1. Bi3In5S12 (C2/m), Bi vacancy, site 4i at 0.45 0 0.29, in the growth that favours it most: r2SCAN with HSE06 band edges (remark: further charges may be stable) defect formation enthalpy with the Fermi energy at midgap 1.01 eV
2. AlPtTcTi (F-43m): DFT-r2SCAN E above hull 0.0 meV atom⁻¹, crystal binding energy relative to isolated atoms 6.00 eV per atom, density 10.61 g cm⁻³, heat of formation with spin-orbit effects included -0.939 eV per atom
3. VScRbBr6 (P-31c): DFT-HSE06 largest sphere-integrated V moment magnitude 2.59 μ_B
4. CaNiIrP2 (I-4m2): DFT-r2SCAN mean imaginary part of the interband dielectric function from 800 to 2500 nm 32
5. Ni3Cu3Pt4Ir4 (P1): HISS calculated band gap E_g 0.00 eV
6. Ta3LiO8 (C2/c): DFT-r2SCAN pressure coefficient of the highest-frequency mode 3.2 cm-1/GPa, Grüneisen parameter γ_i of the highest-wavenumber mode 0.42, γ_min for phonon modes with ω ≥ 50 cm-1 -0.4, K_0 119 GPa
7. Ga4RhSrGe2 (P4/mmm): DFT-r2SCAN principal component of the electric field gradient at the gallium site 7.84 ×10²¹ V/m², quadrupole asymmetry parameter for gallium 0.65, magnitude of the Ga quadrupole coupling constant 32.4 MHz, highest NQR transition frequency for Ga 17.3 MHz, principal component of the electric field gradient at the germanium site 4.64 ×10²¹ V/m², quadrupole asymmetry parameter for germanium 0.00
8. BaCu4TiO17P4 (P4212): r2SCAN+U largest magnetic moment from the spin density integrated over an atomic sphere 0.73 μ_B, mean spin-splitting energy over the uppermost 1 eV of the occupied bands 0.005 eV, average spin splitting within 1 eV above the conduction band minimum 0.004 eV, energy change from the most favourable altermagnetic order to the most favourable competing order 0.0 meV per magnetic atom; vs measured: ordered moment 0.8 μB (for Cu, on each Cu site, at 1.5 K, by neutron diffraction, on a powder)
9. Ti2TaB4 (Immm): DFT-r2SCAN worst-axis ρ_0λ 18.0 ×10⁻¹⁶ Ω m²
10. non-crystalline Si0.92La0.08O0.518N0.962: r2SCAN+rVV10 (remark: a learned potential made the glass) Cahill-Watson-Pohl minimum thermal conductivity at T = 300 K 1.4 W/m·K, κ_min (Cahill-Pohl, high-T limit) 1.8 W/m·K, longitudinal sound velocity 8.14 km s⁻¹, transverse sound velocity 4.62 km s⁻¹
11. CsRb2Sb2Br9 (P-3m1), 121Sb Mössbauer spectrum: r2SCAN+rVV10 Sb isomer shift δ (vs. InSb) -8.66 mm/s, signed quadrupole coupling constant (QCC) of Sb 1.75 mm/s, principal component of the electric field gradient at the antimony site -3.99 ×10²¹ V/m², quadrupole asymmetry parameter for antimony 0.00
12. non-crystalline 61TiO2-39HfO2 (mol%): r2SCAN+rVV10 (remark: a learned potential made the glass) vibrational specific heat (harmonic, T = 100 K) 0.159 kJ/(kg K), vibrational specific heat (harmonic, T = 150 K) 0.250 kJ/(kg K), vibrational specific heat (harmonic, T = 200 K) 0.324 kJ/(kg K), vibrational specific heat (harmonic, T = 250 K) 0.380 kJ/(kg K), vibrational specific heat (harmonic, T = 300 K) 0.421 kJ/(kg K), vibrational specific heat (harmonic, T = 400 K) 0.474 kJ/(kg K)
13. ordered Sc0.125In0.75Ga0.125N (C2/m): AM05 calculated maximum gap around the Fermi energy 0.301 eV, calculated energy of the lowest unoccupied state relative to the highest occupied state 0.301 eV
14. C24H40O2 (P-1): r2SCAN+rVV10 elastic modulus c24 2.5 GPa, elastic modulus c25 -2.5 GPa, elastic modulus c26 1.3 GPa, elastic modulus c34 -1.1 GPa, elastic modulus c35 3.5 GPa, elastic modulus c36 1.0 GPa
15. BiAg5F8 (I-4m2), electron transport: HSE06 + SOC maximum S²σ/τ at 300 K 7.9 ×10¹⁰ W/(m K² s), maximum S²σ/τ at 600 K 18 ×10¹⁰ W/(m K² s), maximum S²σ/τ at 900 K 30 ×10¹⁰ W/(m K² s)
16. Ta2TiSi (Cmcm): DFT-r2SCAN interband ε_2 at 0.5 eV 63, interband ε_2 at 0.75 eV 43, interband ε_2 at 1 eV 37, interband ε_2 at 1.25 eV 35, interband ε_2 at 1.5 eV 31, interband ε_2 at 2 eV 23
17. huntite-type DyAl3B4O12: DFT-r2SCAN maximum phonon wavenumber 1468 cm-1, frequency of the highest longitudinal optical (LO) mode at the Γ point 1468 cm-1, first moment of the normalized phonon density of states 585 cm-1, Debye temperature from the mean lattice vibrational frequency 1123 K, largest phonon DOS gap 199 cm-1, ZPVE 108.9 meV atom⁻¹
18. Al3CuMn2 (101) surface (C2/m): DFT-r2SCAN work function Φ 4.53 eV
19. SnNb2Ta (Ama2): DFT-r2SCAN minimum over directions of the r2SCAN phonon-limited resistivity ρ at 300 K 151.03 uOhm cm, resistivity anisotropy ρ_max/ρ_min (r2SCAN) 1.18, ρ_ph(77 K) from Ziman's formula with r2SCAN 30.88 uOhm cm, phonon-limited (1/ρ)(dρ/dT) at T = 300 K from r2SCAN 0.351 % per K, r2SCAN Drude scattering time τ at 300 K 2.5 fs, r2SCAN plasma frequency 3.46 eV
20. Na2Co(SeO4)2·2H2O (P-1): r2SCAN+U shear modulus of elasticity 24.6 GPa, E-modulus 63.0 GPa, Poisson's ratio 0.28, density 3.46 g cm⁻³, bulk modulus of elasticity 46.9 GPa, universal anisotropy index A^U 0.65
21. InCdPSe (R3m), electron transport: HSE06 + SOC Seebeck coefficient S at T = 300 K and doping concentration 1e+18 cm⁻³ -197 μV K⁻¹, Seebeck coefficient S at T = 300 K and doping concentration 1e+19 cm⁻³ -64 μV K⁻¹
22. tetragonal Heusler FeRh2Sb (101) surface, outermost layer a half layer of Fe, subsurface Rh: DFT-r2SCAN atom-projected moment m of the Fe atoms closest to the surface 3.26 μ_B
23. Pt3Rh2Co (P21/m): DFT-r2SCAN Co spin moment magnitude (with SOC) 2.30 μ_B, Rh spin moment magnitude (with SOC) 0.77 μ_B, Pt spin moment magnitude (with SOC) 0.30 μ_B, total spin magnetic moment with spin-orbit coupling 4.53 μB per formula unit
24. Ca3Mg2Sn4 (C2/m): DFT-r2SCAN elastic modulus c11 58.4 GPa, elastic modulus c12 33.5 GPa, elastic modulus c13 20.5 GPa, elastic modulus c22 85.7 GPa, elastic modulus c23 17.4 GPa, elastic modulus c33 93.1 GPa